First-principles data

Rb<sub>3</sub>As<sub>2</sub> (space group C2/c), neutral interstitial H atom, 30-site supercell, μ_As at the As-rich limit
functional: r²SCAN+SOC
remark: doubtful: it includes the strain energy of another functional's geometry
formation energy: -0.3 eV

PbAs<sub>2</sub>I<sub>8</sub> (space group P-1)
functional: r²SCAN+rVV10
electrons per atom (filled shells, I 5p): 5.1
band centre from the valence band top (filled shells, I 5p): -1.76 eV

magnesium metasilicate ilmenite
functional: MS2
volume: 9 Å³ per atom
expt.: volume 8.75 Å³/atom (diffraction)

AgAu<sub>7</sub>In<sub>2</sub>Bi<sub>2</sub> (space group C2/m)
functional: r²SCAN
states at Fermi level with spin-orbit coupling: 0.35 per eV per atom